DFT (r2SCAN) run on Mn3Co2 [R-3m] finished: mean Bader basin volume (Mn) = 11.8 Å³, mean Bader basin volume (Co) = 13.1 Å³
DD-RSH-CAM run on trigonal Te, N_Te defect finished: transition level above valence band (0/-1) = 0.00 eV, transition level below conduction band (0/-1) = 0.45 eV
r2SCAN+U run on LaCoB3O7 [Cmme, No. 67], at 600 K finished: lattice thermal conductivity = 5.5 W/(m K), isotopically pure lattice thermal conductivity = 5.5 W/(m K), lattice thermal conductivity in 100 nm grains = 4.6 W/(m K), lattice thermal diffusivity = 1.5 mm²/s, isochoric heat capacity = 3.76 MJ/(m³ K), heat capacity weighted anharmonic linewidth percent of frequency = 2.5
DFT (r2SCAN) run on Mg2Co12P7 [P-6] finished: formation energy = -0.5 eV per atom
hybrid DFT (HSE06) run on Cs3HIBr [P2_1/m, No. 11] finished: computed band gap = 3.8 eV
DFT (r2SCAN) run on Pt-Ag compound PtAg4 [R-3m, No. 166] finished: interband ε2 (0.5 eV) = 72, interband ε2 (0.75 eV) = 42, interband ε2 (1 eV) = 24, interband ε2 (1.25 eV) = 12, interband ε2 (1.5 eV) = 7.5, interband ε2 (2 eV) = 6.2
DFT (r2SCAN) run on WNbSiGe [Pmm2, No. 25] finished: density = 9.806 g/cm³, mean distance to the nearest neighbour = 2.572 Å, lattice constant a = 3.139 Å, lattice constant b = 7.447 Å, lattice constant c = 5.468 Å, mean distance from the Nb site to its 12 nearest neighbours = 2.881 Å
r2SCAN+rVV10 with HSE06 band edges run on calcium bismuth fluoride (Ca2BiF) [P2_1/c, No. 14], F_i defect, in the growth that favours it most (remark: further charges may be stable) finished: formation energy with Fermi level at valence band top (charge +1) = 0.99 eV, formation energy with Fermi level at valence band top (charge -1) = 1.75 eV
hybrid DFT (HSE06) run on BaUSi2O8 [Cmcm] finished: computed band gap = 4.6 eV
r2SCAN+rVV10 run on Rb2VSeS2 [C2/m, No. 12] finished: mean Bader basin volume (Rb) = 28.7 Å³, mean Bader basin volume (V) = 10.6 Å³, mean Bader basin volume (Se) = 43.5 Å³, mean Bader basin volume (S) = 35.6 Å³
DFT (r2SCAN) run on Rh-Pd-Pt compound Rh2Pd2Pt [Cmcm, No. 63] finished: unscreened plasma energy of free electrons = 5.76 eV, least unscreened plasma energy over polarisations = 4.74 eV, lowest plasmon = 8.26 eV, plasmonic quality −ε1/ε2 at 633 nm = 1.2, sunlight absorbed by an opaque piece = 18 %, daylight through a 10 nm film = 15 %
r2SCAN+rVV10 run on Ca6RhSb2 [P-62m] (remark: metallic, and in good metals electrons carry most of the heat) finished: bulk over shear modulus = 1.71, longitudinal sound speed = 4.47 km/s, transverse sound speed = 2.56 km/s, mean sound speed = 2.85 km/s, Debye temperature = 276 K, minimum lattice thermal conductivity = 0.57 W/(m K)
DFT (r2SCAN) run on sodium indium oxide (NaInO2) [R-3m, No. 166] finished: electron mass (in the ab plane) = 0.29 m_e, electron mass (along c) = 0.36 m_e
r2SCAN+rVV10 run on lanthanum hafnium selenide (LaHfSe3) [C2/m, No. 12] finished: nearest neighbours (Hf–Se) = 2.68 Å, nearest neighbours (La–Se) = 3.00 Å
DFT (r2SCAN) run on ErSi/BP(110) Schottky contact finished: interface energy = 0.02 J/m²
r2SCAN+rVV10 run on CaAgSbTe3 [P2_1/m, No. 11] finished: field gradient Vzz (Sb) = -6.37 ×10²¹ V/m², field gradient's asymmetry (Sb) = 0.39, quadrupole coupling size (Sb) = 83.6 MHz, highest NQR line (Sb) = 24.4 MHz
r2SCAN+rVV10 run on Rb4Ag2SbAs [Amm2, No. 38] finished: field gradient Vzz (As) = -6.19 ×10²¹ V/m², field gradient's asymmetry (As) = 0.93, quadrupole coupling size (As) = 46.6 MHz, highest NQR line (As) = 26.5 MHz
DFT (r2SCAN) run on Ti-Ta-Nb compound TiTa4Nb4 [I4/mmm, No. 139], (301)-oriented surface finished: surface energy = 2.3 J/m²
r2SCAN+U+rVV10 run on TiBr2 [P63mc] finished: energy above hull = 0.0 meV/atom, density = 4.21 g/cm³ [experiment: TiBr2 (CdI2 type, P-3m1): density = 4.66 g/cm³ (X-ray diffraction)]
DFT (r2SCAN) run on Ca-Zn-In compound Ca2Zn3In [Fmmm, No. 69] finished: field gradient Vzz (In) = 16.9 ×10²¹ V/m², field gradient's asymmetry (In) = 0.01, quadrupole coupling size (In) = 315 MHz, highest NQR line (In) = 52.5 MHz
DFT (r2SCAN) run on radium copper sulfide (RaCu2S2) [I4/mmm, No. 139] finished: energy above hull = 36 meV/atom, cohesive energy = 4.08 eV/atom, density = 6.94 g/cm³, formation energy with spin-orbit coupling = -1.051 eV/atom
DFT (PBEsol) run on indium aluminum phosphide (InAlP2) [I-42d, No. 122] finished: computed smallest direct gap = 1.571 eV [experiment: In0.5Al0.5P (zincblende random alloy, F-43m): smallest direct gap = 2.6 eV (film, low-temperature optical absorption)]
DFT (r2SCAN) run on TiPdPb [F-43m] finished: gap slope with pressure = 3.5 meV/GPa, computed gap slope with log volume = -0.41 eV, computed least direct gap slope with log volume = -1.84 eV, hydrostatic bulk modulus = 119 GPa
DFT (r2SCAN) run on V-Mo-Al compound V5Mo6Al [Cmmm, No. 65] finished: magnetisation = 0.14 T, spin polarisation at Fermi level = -8 %